DFT results

* trigonal BaBe₂P₂ (space group P3̄m1, #164): r2SCAN+rVV10 volume 19 Å³/atom
* tetragonal SrIn₃ (space group I4/mcm, #140): r2SCAN+rVV10 volume 28 Å³/atom
* Cs2S (space group Fm-3m), no spin: r2SCAN+rVV10 volume 44 Å³/atom; vs experiment: Cs2S (Pnma): volume = 39.93 Å³/atom (diffraction)
* thortveitite-type indium pyrosilicate: HSE06 hybrid DFT volume 12 Å³/atom; vs experiment: volume = 11.89 Å³/atom (300 K, diffraction)
* cubic ScTaOs₂ (space group Fm3̄m, #225): r2SCAN meta-GGA volume 16 Å³/atom
* tetragonal KLi₂In₃As₄ (space group I4̄m2, #119): r2SCAN meta-GGA volume 26 Å³/atom
* tetragonal LiMgBN₂ (space group I4̄m2, #119): r2SCAN meta-GGA volume 13 Å³/atom
* CsBr2Cl (space group R3m): r2SCAN+rVV10 volume 34 Å³/atom
* hcp scandium, -4.5% [0001] uniaxial strain: DFT (PBEsol) volume 23 Å³/atom; vs experiment: unstrained Sc (P63/mmc): volume = 24.81 Å³/atom (diffraction)
* FeSi-type osmium monosilicide (space group P2₁3, #198): DFT (PBE) volume 14 Å³/atom; vs experiment: volume = 13.22 Å³/atom (diffraction)
* rock-salt RbCl (space group Fm-3m): PET-OMAD-S (machine-learned potential) volume 35 Å³/atom; vs experiment: volume = 35.63 Å³/atom (diffraction)
* CaY2C6 (space group C2/m): DFT (PBEsol) volume 14 Å³/atom
* orthorhombic Lu₁₀O₁₁(SeO₃)₄ (space group Aea2, #41): DFT (PBEsol) volume 14 Å³/atom
* tetragonal VMoN (space group I4₁md, #109): MACE-MPA-0 (machine-learned potential) volume 11 Å³/atom
* B3 aluminium arsenide, under 4 GPa: DFT (PBEsol) volume 22 Å³/atom; vs experiment: AlAs (F-43m) at ambient pressure: volume = 22.67 Å³/atom (diffraction)
* tetragonal Na₂CuPS₄ (space group I4̄2m, #121): r2SCAN+rVV10 volume 19 Å³/atom
* Y3ZnC (space group Cmcm): DFT (PBEsol) volume 22 Å³/atom
* tetragonal LaZnSb₂ (space group P4/nmm, #129): r2SCAN+rVV10 volume 26 Å³/atom
* orthorhombic V₂FeNiP₂ (space group Pmc2₁, #26): r2SCAN meta-GGA volume 11 Å³/atom
* rhombohedral Al₃RhO₆ (space group R32, #155): r2SCAN+rVV10 volume 9 Å³/atom
* rhombohedral sodium yttrium sulfide (space group R3̄m, #166): PET-OMAD-S (machine-learned potential) volume 22 Å³/atom; vs experiment: volume = 22.49 Å³/atom (302 K, diffraction)
* cubic ScMgIr₂ (space group Fm3̄m, #225): r2SCAN meta-GGA volume 16 Å³/atom
* tetragonal LiAlSiS₄ (space group I4̄, #82): r2SCAN+rVV10 volume 20 Å³/atom
* Mn3NiN (space group P4/mmm): r2SCAN meta-GGA volume 12 Å³/atom; vs experiment: Mn3NiN (Pm-3m): volume = 11.74 Å³/atom (diffraction)
* Yb2Pt2Br (space group R-3m): r2SCAN meta-GGA volume 26 Å³/atom
* LiPdCl3 (space group R3c): r2SCAN+rVV10 volume 20 Å³/atom
* antiperovskite Ca₃NBi: r2SCAN+rVV10 volume 23 Å³/atom; vs experiment: volume = 23.36 Å³/atom (diffraction)
* tetragonal SrSnTe₂ (space group P4/mmm, #123): DFT-LDA volume 33 Å³/atom
* hexagonal K₃Ta₃O₆(BO₃)₂ (space group P6̄2m, #189): DFT (PBE) volume 13 Å³/atom; vs experiment: volume = 13.02 Å³/atom (diffraction)
* monoclinic ordered Si₂.₅Ge₀.₅N₄ (space group Pm, #6), +1.5% [100] uniaxial strain: DFT (PBEsol) volume 11 Å³/atom
* tetragonal BeZnTe₂ (space group P4̄m2, #115): DFT (PBE) volume 26 Å³/atom
* B2 YTl: DFT (PBEsol) volume 26 Å³/atom; vs experiment: volume = 26.39 Å³/atom (diffraction)